Q: What does r2SCAN, from the optical spectrum give for ScZrSi4 (Amm2)?
A: The plasma energy of the free electrons is 4.18 eV.

Q: What does HSE06 give for Sn2SeI2 (P-3m1, No. 164)?
A: The computed band gap is 1.06 eV.

Task: estimate the r2SCAN with spin-orbit coupling result for SbTeI (P3m1).
Answer: spin splitting at the valence edge in r2SCAN 174 meV, Rashba coefficient of the valence edge in r2SCAN 1.80 eV Å, share of the valence edge's spins on one axis in r2SCAN 50 %, overall share of the valence edge's spins on one axis in r2SCAN 50 % and spin splitting at the conduction edge in r2SCAN 211 meV

Task: estimate the PBEsol result for Ba8Pt3As (P-3m1) (wavelength: 633, thickness: 200).
Answer: least plasma energy over polarisations 1.32 eV, ratio of the second-greatest to the greatest of the three principal plasma energies 0.67, reflectance at 633 nm 35 %, plasmonic quality −ε1/ε2 at 633 nm 0.00, lightness L* 63 and redness a* 2

Task: estimate the r2SCAN+rVV10 with independent particles and HSE06's gap, at long wavelengths result for Cs2Ag3I7 (Pm, No. 6).
Answer: long-wave birefringence by independent particles 0.688 and long-wave refractive index by independent particles 2.23

Q: What does vdW-DF-cx give for Pd3PtGe2Si2 (Pm, No. 6) (remark: doubtful: it includes the strain energy of another functional's geometry)?
A: The formation energy is -0.49 eV per atom.

Q: What does r2SCAN+U give for CoMn2TeO6 (R3, No. 146)?
A: The density is 5.69 g/cm³ and the energy above competing phases is 23 meV/atom.

Q: What does r2SCAN give for Ca4NCl5 (C2/m, No. 12)?
A: The density is 2.44 g/cm³, the energy above competing phases is 33 meV/atom and the cohesive energy is 4.30 eV/atom.

Task: estimate the phonons alone in PBEsol, at 300 K result for rhenium(V) oxide (Re2O5) (Cmmm, No. 65).
Answer: mean free path of electrons at 300 K 19.6 nm

Task: estimate the LDA result for CsRb3F4 (Pm-3m, No. 221).
Answer: mean electron effective mass 0.43 electron masses

Q: What does PBE give for RbSbS2 (C2/c, No. 15)?
A: The computed least direct gap is 1.91 eV.

Q: What does r2SCAN+rVV10 give for NaNbTe2 (P63/mmc) (gap: HSE06, wavelength: 1064, thickness: 500)?
A: The computed Kane energy of the transition across the least direct gap is 1.85 eV.

Task: estimate the PBEsol result for δ-Al3Ni2 (under uniaxial strain of +3% in the [0001] direction).
Answer: resistivity from phonons at 300 K (in the basal plane) 4.891 μΩ cm, resistivity from phonons at 300 K (along c) 7.208 μΩ cm, electron-phonon coupling constant λ 0.142 and electrons' mean free path at 300 K 27.66 nm

Task: estimate the HSE06+D3 result for BaPb2I6 (R-3m).
Answer: computed band gap 2.88 eV

Q: What does PET-OMat-S (machine-learned potential) give for MgZn2Se3 (I-4m2, No. 119) (remark: without LO-TO splitting)?
A: The highest zone-center phonon frequency is 311 cm⁻¹.

Task: estimate the r2SCAN result for Sr2Cr3CoAs4 (C2/m, No. 12).
Answer: largest atomic moment 3.46 μB, magnetisation 0.47 T, size of the spin polarisation at Fermi level 100 % and lead of parallel spins over the best other order -44 meV per magnetic atom

Task: estimate the PBEsol+DMFT at 600 K, paramagnetic result for Ba2CoTaO6 (I4/mmm, No. 139) (double counting: following, kelvin: 600).
Answer: paramagnet's gap by DMFT 3.0 eV, paramagnet's largest lasting local moment along one axis by DMFT 3.7 μB and largest instantaneous local moment along one axis by DMFT 3.75 μB

Task: estimate the PBE result for Zr2Ir6B (Fm-3m, No. 225).
Answer: formation energy -0.82 eV per atom

Task: estimate the a learned potential, on a structure that the potential relaxed and DFT didn't result for SrCo2NbO6 (C2, No. 5).
Answer: volume by a learned potential, on a structure that it relaxed and DFT didn't 13.25 Å³ per atom, formation energy by a learned potential, on a structure that it relaxed and DFT didn't -2.238 eV per atom and energy above rivals by a learned potential, on a structure that it relaxed and DFT didn't 150 meV per atom

Task: estimate the PBEsol result for L12 Ag3Au (Pm-3m) (on the lattice of Ag3In) (remark: doubtful).
Answer: density of states within about 0.2 eV of the Fermi level 0.321 states/eV per atom

Q: What does PBE give for Lu2InN3 (Immm, No. 71)?
A: The shear modulus (Hill average) is 109.8 GPa, the Young's modulus (Hill average) is 271.2 GPa, the Poisson's ratio (Hill average) is 0.236, the longitudinal speed of sound in a polycrystal is 5.489 km/s and the transverse speed of sound in a polycrystal is 3.228 km/s.

Q: What does r2SCAN give for K6Gd4O9 (P2/m, No. 10)?
A: The volume is 18.0 Å³ per atom.

Q: What does PET-OMAD-S (machine-learned potential) give for CsCl-type AuLu?
A: The shear modulus (Hill average) is 34.34 GPa, the Young's modulus (Hill average) is 92.06 GPa, the elastic constant C11 is 138.5 GPa, the elastic constant C12 is 75.14 GPa, the elastic constant C44 is 36.23 GPa and the Poisson's ratio (Hill average) is 0.341.

Q: What does r2SCAN give for Ba3CaRu2O9 (P6_3/mmc, No. 194)?
A: The computed widest gap near the Fermi level is 0.726 eV and the computed gap between filled and empty levels is 0.726 eV.

Q: What does r2SCAN give for TiAuGa (F-43m, No. 216)?
A: The density is 9.44 g/cm³, the energy above competing phases is 12 meV/atom and the cohesive energy is 4.10 eV/atom.

Task: estimate the r2SCAN result for sodium orthoniobate (Na3NbO4) (I-42m, No. 121).
Answer: volume 15.9 Å³ per atom
In experiments on Na3NbO4 (C2/m), the volume is 12.25 Å³/atom (300 K, diffraction).

Q: What does r2SCAN give for manganese thiochromite (MnCr2S4) (Pm, No. 6)?
A: The largest atomic moment is 4.23 μB, the magnetisation is 0.79 T and the lead of parallel spins over the best other order is -6 meV per magnetic atom.
When MnCr2S4 (Fd-3m) is measured, the ordered moment is 4.7 μB (for Mn, at 4.2 K, by neutron diffraction) and the saturation moment per atom is 0.1757 μB (single crystal, 1.8 K, SQUID magnetometry).

Q: What does r2SCAN+rVV10 give for RbFeS2 (C2/c, No. 15)?
A: The formation energy is -1.05 eV per atom.

Task: estimate the PBEsol result for CdZnS2 (P6_3mc, No. 186) (+2% biaxial strain in (10-10), no Poisson relaxation) (remark: doubtful).
Answer: static dielectric constant 10.2

Task: estimate the PBE result for C15 HfZn2 (Fd-3m).
Answer: largest atomic moment 0.43 μB, magnetisation 0.18 T, size of the spin polarisation at Fermi level 38 % and lead of parallel spins over the best other order 15 meV per magnetic atom

Q: What does r2SCAN give for Ta9B4C7 (R-3m, No. 166)?
A: The density is 13.87 g/cm³, the energy above competing phases is 17 meV/atom, the cohesive energy is 8.17 eV/atom and the states at Fermi level is 0.24 per eV per atom.

Q: What does GW (G0W0@PBE) give for zinc-blende boron nitride (biaxially strained by +1.5% in the (001) plane)?
A: The computed band gap is 5.63 eV.
In experiments on unstrained BN (zincblende, F-43m), the band gap is 6.4 eV (300 K).